DFT results

crystal	symmetry	case	experiment	method	remark	result
Sc$_2$S$_3$	#70	-	band gap = 2.78 eV, density = 2.91 g/cm³ (orthorhombic, 298 K)	hybrid DFT (HSE06)	-	calculated least direct gap 2.04 eV; density 2.90 g/cm³; energy above competing phases -142 meV/atom
ZnMnWO$_6$	#102	-	-	r²SCAN+U and HSE06	signs depend on the cell's orientation	piezoelectric stress coefficient (e15) 0.63 C/m²; piezoelectric stress coefficient (e31) 0.65 C/m²; piezoelectric stress coefficient (e33) 0.35 C/m²
orthorhombic Rh$_2$O$_3$(100)/kesterite Cu$_2$ZnSnS$_4$(001) stack, fit 3	-	-	-	r²SCAN+rVV10	-	work of separation 2.26 J/m²; shortest distance across 1.94 Å; interface dipole 0.550 eV
ordered Hg$_{0.25}$Zn$_{0.75}$Se	#31	n-type carriers	-	r²SCAN with spin–orbit coupling	-	Seebeck coefficient at 300 K (doping 1e+18 per cm³) -208 μV/K; Seebeck coefficient at 300 K (doping 1e+19 per cm³) -69 μV/K
Fe3Al2Si3O12	Ia-3d	-	-	DFT (r2SCAN)	-	calculated least direct gap 0.80 eV
Y$_2$Au$_3$ZnAl$_4$	#115	-	-	DFT (r2SCAN)	-	permittivity at 633 nm (ε1) -3.5; permittivity at 633 nm (ε2) 9.2
SrBiO$_2$F	#11	-	-	DFT (r2SCAN)	-	isochoric specific heat at 298 K 0.311 J/(g K)
SrSeO$_3$	#11	Cl dopant on an O site, 2e (0.83, 0.25, 0.89)	-	r²SCAN with HSE06 band edges	-	zero phonon line (hole capture at charge 0) 2.96 eV; relaxation energy (hole capture at charge 0) 1.82 eV; mean phonon energy (hole capture at charge 0) 35 meV; lower bound on the Huang Rhys factor (hole capture at charge 0) 51.7; classical barrier to nonradiative capture (hole capture at charge 0) 0.18 eV; emission peak if radiative (hole capture at charge 0) 1.14 eV
RuPt$_2$	#139	-	-	DFT (r2SCAN)	-	reflectance (450 nm) 73 %; reflectance (550 nm) 74 %; reflectance (633 nm) 78 %; reflectance (650 nm) 78 %
In0.489Al0.511Sb	F-43m	random alloy	-	r²SCAN+rVV10	-	mixing energy 6.4 meV/atom; interaction parameter 0.051 eV per shared site; density 5.02 g/cm³; volume above Vegard's law -0.3 %
gamma-CuI	-	-	volume = 27.74 Å³/atom (diffraction)	HSE06+D3	-	volume 26.5 Å³ per atom
RbCuO$_2$	#63	-	-	DFT (r2SCAN)	-	field gradient Vzz (Rb) 3.25 ×10²¹ V/m²; field gradient's asymmetry (Rb) 0.34; quadrupole coupling size (Rb) 10.5 MHz; highest NQR line (Rb) 5.35 MHz; field gradient Vzz (Cu) -10.5 ×10²¹ V/m²; field gradient's asymmetry (Cu) 0.21
iodargyrite (AgI)	-	-	-	r²SCAN and r²SCAN+rVV10	signs depend on the cell's orientation	electrons' part of the Pockels coefficient (r33) -0.64 pm/V; electrons' part of the Pockels coefficient (r13) 0.44 pm/V; electrons' part of the Pockels coefficient (r51) 0.44 pm/V
ordered PbMnS$_{0.5}$Te$_{1.5}$	#12	-	-	MACE-MPA-0 (machine-learned potential)	not the ground state	formation energy -0.23 eV per atom
ZrPt$_5$Ag$_2$	#139	-	-	DFT (r2SCAN)	-	density of states within about 0.2 eV of the Fermi level 0.596 states/eV per atom
Al₂HgCsCl₈	R-3	-	-	r²SCAN+rVV10	-	hole mass (in the ab plane) 12 m_e; hole mass (along c) 31 m_e
scheelite-type SrWO$_4$	-	-	thermal conductivity = 3 W/(m K) (single crystal, 298 K)	Boltzmann equation in r²SCAN	-	share of the lattice thermal conductivity that is tunnelling between modes at 300 K by the Boltzmann equation in r2SCAN 8.05 %; ratio of the best direction's lattice thermal conductivity to the worst's at 300 K by the Boltzmann equation in r2SCAN 1.05; lattice thermal conductivity in its worst direction at 300 K by the Boltzmann equation in r2SCAN 3.02 W/(m K); mean width of the phonons, as a share of their frequency, at 300 K by the Boltzmann equation in r2SCAN 2.24 %; mean lattice thermal conductivity in r2SCAN at 300 K 3.12 W/(m K)
glassy Zr$_{0.1818}$Al$_{0.1818}$O$_{0.6364}$	-	C dopant on an O site, site-to-site average	-	DFT (r2SCAN)	the same calculation in HSE06 failed its lab check; a learned potential made the glass	transition level above valence band (+2/+1) 2.00 eV; transition level above valence band (+1/0) 2.31 eV; transition level above valence band (0/-1) 2.62 eV; transition level above valence band (-1/-2) 2.70 eV; transition level above valence band (+2/0) 2.16 eV; transition level above valence band (+1/-1) 2.47 eV
HfRhPdPt	#47	-	-	DFT (r2SCAN)	-	field gradient Vzz (Pd) -5.27 ×10²¹ V/m²; field gradient's asymmetry (Pd) 0.10; quadrupole coupling size (Pd) 84.1 MHz; highest NQR line (Pd) 25.2 MHz
Ca$_4$TiN$_4$	#2	-	-	DFT (r2SCAN)	-	elastic constant (C44) 42.3 GPa; elastic constant (C55) 48.4 GPa; elastic constant (C66) 59.9 GPa; elastic constant (C14) -4.8 GPa; elastic constant (C15) 8.5 GPa; elastic constant (C16) -8.7 GPa
ZrTi$_2$N$_4$	#63	neutral vacant Ti site, Ti-rich	-	DFT (r2SCAN)	-	unrelaxed formation energy 12.35 eV; change of net moment 0.0 μB
RhPtAl$_2$	#65	constrained to the RhNiAl$_2$ lattice	-	optPBE-vdW	-	lowest optical phonon at the zone centre (negative if imaginary) 105.8 cm⁻¹
Sc4BiSb3	I4/mmm	-	-	r²SCAN+rVV10	metallic, and in good metals electrons carry most of the heat	bulk over shear modulus 1.74; longitudinal sound speed 4.52 km/s; transverse sound speed 2.58 km/s; mean sound speed 2.87 km/s; Debye temperature 290 K; minimum lattice thermal conductivity 0.62 W/(m K)
KLiTiF6	P312	-	-	DFT (r2SCAN)	-	field gradient Vzz (F) 4.38 ×10²¹ V/m²; field gradient's asymmetry (F) 0.02